| Compound | Symmetry | Case | Theory | Remark | Highest zone-center phonon frequency [cm-1] | expt. |
|---|---|---|---|---|---|---|
| tetragonal FePtCu2 | P4mm | - | EAM (force field) | without LO-TO splitting | 272 | - |
| rhombohedral HfSeH2 | R-3m | (0001)-plane biaxial strain: -2% | HSE06+D3 | without LO-TO splitting | 1503 | - |
| L10 iron platinum | - | - | AM05 | without LO-TO splitting | 241 | - |
| rhombohedral Zr8C5N3 | R-3m | - | DFT (r2SCAN) | without LO-TO splitting | 658 | - |
| orthorhombic ScAl2B2N5 | Imm2 | - | DFT (r2SCAN) | without LO-TO splitting | 944 | - |
| PtS | P42/mmc | -2.4% biaxial strain in the (110) plane | PET-OMat-S (machine-learned potential) | without LO-TO splitting | 468 | - |
| rhombohedral AgCSO3F3 (silver triflate) | R-3 | - | r2SCAN+rVV10 | without LO-TO splitting | 1195 | - |
| MgCu2In | P4/mmm | - | PET-OMat-S (machine-learned potential) | without LO-TO splitting | 256 | - |
| rhombohedral RbRhTe2 | R-3m | - | SevenNet-0 (machine-learned potential) | without LO-TO splitting | 129 | - |
| triclinic Li3Ga(BO3)2 | P-1 | - | DFT (r2SCAN) | without LO-TO splitting | 1416 | - |
| SnPb3STeSe2 | Pmm2 | +2% uniaxial strain along [100] | DFT (r2SCAN) | without LO-TO splitting | 199 | - |
| rhombohedral ordered GeTe0.5Se0.5 | R-3m | - | DFT (r2SCAN) | has imaginary modes; without LO-TO splitting | 169 | - |
| trigonal RbFeMo2O8 (rubidium iron molybdate) | P-3m1 | - | LAK | without LO-TO splitting | 966 | - |
| trigonal Be3Hg2ZnS6 | P3m1 | -3.6% (0001) biaxial strain, out-of-plane dimension fixed | DFT (PBEsol) | without LO-TO splitting | 671 | - |
| Co2RhNi3Zn6 | Immm | - | DFT (r2SCAN) | without LO-TO splitting | 282 | - |
| A15 V3Ir | Pm-3n | under uniaxial strain of +1.5% in the [001] direction | SevenNet-0 (machine-learned potential) | without LO-TO splitting | 188 | - |
| Sr2MnSi2O7 | P-421m | - | r2SCAN+U | without LO-TO splitting | 1013 | - |
| tetragonal RbAgZnO2 | I4mm | - | DFT (PBEsol) | without LO-TO splitting | 782 | - |
| α-tin | - | - | DFT (r2SCAN) | without LO-TO splitting | 189 | Sn (alpha (diamond cubic), Fd-3m): highest zone-centre phonon = 196.7 cm⁻¹ (film, 300 K, Raman mapping) |
| HgZn4Te5 | R3m | +3% uniaxial strain along [1-100] | Stillinger-Weber (force field) | without LO-TO splitting | 273 | - |
| orthorhombic Ba4La2Cu6O13 | Fmmm | - | DFT (r2SCAN) | without LO-TO splitting | 631 | - |
| trigonal InAlWO6 | P-31c | - | DFT (r2SCAN) | without LO-TO splitting | 828 | - |
| FePt2Co6 | C2/m | - | MACE-MPA-0 (machine-learned potential) | without LO-TO splitting | 220 | - |
| Rh3PtGa2 | P2/m | +3% biaxial strain in the (001) plane, other dimensions held | MACE-MPA-0 (machine-learned potential) | without LO-TO splitting | 192 | - |
| orthorhombic LiAuSe | Cmcm | - | DFT (PBEsol) | without LO-TO splitting | 372 | - |
| tetragonal ZnBeS2 | I-42d | - | DFT (r2SCAN) | without LO-TO splitting | 557 | - |
| trigonal SnPt3S8 | P-3m1 | - | r2SCAN+D3(BJ) | without LO-TO splitting | 372 | - |
| orthorhombic Sr2CdAsSb | Cmc21 | - | PET-OMat-S (machine-learned potential) | without LO-TO splitting | 158 | - |
| monoclinic LiHSe (lithium hydrogen selenide) | Cc | under uniaxial strain of +0.8% in the [001] direction | DFT (r2SCAN) | without LO-TO splitting | 2362 | - |
| monoclinic PbCdSn2Se4 | P2/m | - | BEEF-vdW | without LO-TO splitting | 145 | - |
| cubic Li2RhIn | F-43m | - | DFT (r2SCAN) | without LO-TO splitting | 386 | - |
| ThAg2P2 | P-3m1 | - | DFT (r2SCAN) | without LO-TO splitting | 290 | - |